DFT results

Calculations on monoclinic C7H9CuMo3N5O10 in P21/m with HSE06 yield a sizes of the largest moments within atomic spheres (Cu) of 0.76 μB.
Experiment gives unstrained Mn3Si (Fm-3m) an ordered moment of 0.19 μB (single crystal, for Mn, single-crystal neutron diffraction). Calculations on D03 Mn3Si (-2.4% uniaxial strain parallel to [001]) with HSE06 yield a density of states within about 0.2 eV of the Fermi level of 0.340 states/eV per atom, a spin polarisation near the Fermi level of -100 % and a largest spin moment on one atom of 1.315 μB.